Simulation summary

| crystal | symmetry | system | functional | remark | result | experiment |
|---|---|---|---|---|---|---|
| Fr<sub>2</sub>Pd<sub>3</sub>Po<sub>4</sub> | Fmmm | - | r2SCAN+rVV10 | - | computed min. direct gap 0.44 eV; computed band gap including spin-orbit coupling 0.27 eV; computed direct gap E<sub>g</sub>,dir with spin-orbit coupling included 0.38 eV | - |
| LuPb<sub>2</sub> | I4/mmm | - | DFT-r2SCAN | elastically unstable | mass per unit volume 11.7 g/cc | - |
| Li<sub>4</sub>FeNbO<sub>6</sub> | C2 | - | r2SCAN+U | - | d<sub>NN</sub>(Nb–O) 1.99 Å; d<sub>NN</sub>(Fe–O) 2.02 Å; d<sub>NN</sub>(Li–O) 2.07 Å | - |
| Cu<sub>6</sub>CrO<sub>8</sub> | Fm-3m | neutral vacancy on the copper sublattice (V<sub>Cu</sub>), 30-atom cell | DFT-PBEsol | - | average DOS within approximately ±0.4 eV of the Fermi level 0.409 states/eV per atom; spin polarisation near the Fermi level 3.17 %; total magnetic moment per cell 4.337 μB; largest atomic spin magnetic moment 2.148 μB | - |
| SrCaNCl | P63mc | - | G0W0+BSE | - | electron–hole binding energy of the lowest direct excitonic state 0.667 eV; first bright exciton energy E<sub>X</sub> 3.304 eV; n(589 nm) with excitonic effects 2.165 | - |
| SrAu<sub>2</sub>In<sub>4</sub> | Cmmm | - | DFT-r2SCAN | - | nearest-neighbour Au–Au distance 2.71 Å; d<sub>NN</sub>(Au–In) 2.85 Å; d<sub>NN</sub>(Sr–Au) 3.44 Å | - |
| Au<sub>2</sub>ZnSiS<sub>2</sub>Te<sub>2</sub> | C2 | - | DFT-HSE06 | - | computed min. direct gap 2.321 eV; median photon energy hν for optical transitions 4.966 eV | - |
| Cs<sub>4</sub>ZnCdSb<sub>2</sub>H<sub>2</sub> | Pm | - | PBEsol0 | - | computed VBM–CBM gap 2.5 eV | - |
| NaAgTiBr6 | P312 | - | r2SCAN+rVV10 | - | Na-site V<sub>zz</sub> -0.057 ×10²¹ V/m²; η<sub>Q</sub>(Na) 0.00; absolute value of the nuclear quadrupole coupling constant of sodium 0.144 MHz; Na NQR frequency ν<sub>NQR</sub> (highest line) 0.072 MHz; Ag-site V<sub>zz</sub> 1.50 ×10²¹ V/m²; η<sub>Q</sub>(Ag) 0.00 | - |
| Ca<sub>2</sub>NiAl<sub>3</sub> | P6<sub>3</sub>/mmc | - | DFT-r2SCAN | - | Ca-site V<sub>zz</sub> 1.42 ×10²¹ V/m²; η<sub>Q</sub>(Ca) 0.00; absolute value of the nuclear quadrupole coupling constant of calcium 1.40 MHz; Ca NQR frequency ν<sub>NQR</sub> (highest line) 0.299 MHz; Ni-site V<sub>zz</sub> 1.96 ×10²¹ V/m²; η<sub>Q</sub>(Ni) 0.00 | - |
| Ag3Cu3P2S8 | P1 | - | r2SCANh | - | computed VBM–CBM gap 2.2 eV | Ag1.5Cu1.5PS4 (alloy, Pmn21): band gap 2.37 eV (diffuse reflectance) |
| Sr6Cr2RuO12 | P-1 | - | r2SCAN+U | - | N<sub>v</sub> at 300 K 7.8e+19 per cm³; separation of the two highest valence bands in the VBM spin channel 0.01 eV; splitting between the highest spin-up and highest spin-down valence states 0.48 eV | - |
| Be<sub>3</sub>P<sub>2</sub> | Pmma | - | r2SCAN+rVV10 | - | atomic volume 13 Å³/atom | - |
| ScZrSi | P4/nmm | - | DFT-r2SCAN | - | d<sub>NN</sub>(Sc–Si) 2.81 Å; nearest-neighbour Zr–Zr distance 2.87 Å | - |
| CeCoAl | C2/m | (001) surface, ending in Ce over CoAl | DFT-r2SCAN | - | tensile surface stress τ averaged over in-plane directions 2.1 N/m | - |
| SrGa<sub>2</sub>Ge<sub>2</sub> | Pnma | - | DFT-r2SCAN | - | number of electrons in occupied 4p states per Ge atom 3.1; centre of gravity of the occupied Ge 4p states with respect to the Fermi energy -3.26 eV | - |
| Li<sub>2</sub>SrAu<sub>2</sub>Sb<sub>2</sub> | R-3m | - | DFT-r2SCAN | - | DOS at the Fermi level (SOC included) 0.12 per eV per atom | - |
| BaAl<sub>2</sub>Te<sub>2</sub>Se<sub>2</sub> | Cccm | - | r2SCAN+rVV10 shifted to the HSE06 gap | - | E<sub>onset</sub> (direct absorption, α = 1/μm) 3.70 eV; computed offset of the absorption onset above the band gap 0.81 eV; E<sub>onset</sub> (direct absorption, α = 10/μm) 3.88 eV; coefficient of direct absorption for 589 nm light 0.00 per μm; ideal solar conversion efficiency of a 0.5 micron thick PV cell without phonon-assisted absorption 0.5 % | - |
| Sr<sub>4</sub>V<sub>2</sub>O<sub>9</sub> | P-3c1 | - | DFT-r2SCAN | - | electron band mass 14.00 m_e | - |
| MnHfBr<sub>6</sub> | P-31c | - | r2SCAN+U+rVV10 | - | ΔE<sub>f</sub> -1.5 eV/atom | - |
| NiZnAl<sub>4</sub> | I4/mcm | spin-orbit: if heavy | r2SCAN with the coupling to phonons | - | r2SCAN electronic specific heat coefficient γ, including any spin-orbit correction 6.29 mJ/(mol K²) | - |
| ZnCr<sub>2</sub>VO<sub>6</sub> | P1 | - | r2SCAN+U | - | average Bader volume of Zn 9.0 Å3; average Bader volume of Cr 7.7 Å3; average Bader volume of V 7.0 Å3; average Bader volume of O 11.3 Å3 | - |
| YPd3Ga2 | P63/mmc | - | DFT-r2SCAN | - | ħω_p 5.22 eV; Fermi-surface rms average of v<sub>F</sub> 6.67 ×10⁵ m/s; product of electrical resistivity ρ and carrier mean free path λ 12.8 ×10⁻¹⁶ Ω m²; min. plasma freq. 4.47 eV; largest principal value of ω<sub>p</sub> 5.56 eV; ρλ along the most favorable axis 11.3 ×10⁻¹⁶ Ω m² | - |
| K<sub>2</sub>Pb(OH)<sub>6</sub> | R-3 | barium incorporated on the potassium sublattice (Ba<sub>K</sub>) | r2SCAN with HSE06 band edges | - | unpaired electron count at charge +1 0.00; unpaired electron count at charge 0 1; unpaired electron count at charge -1 0.00 | - |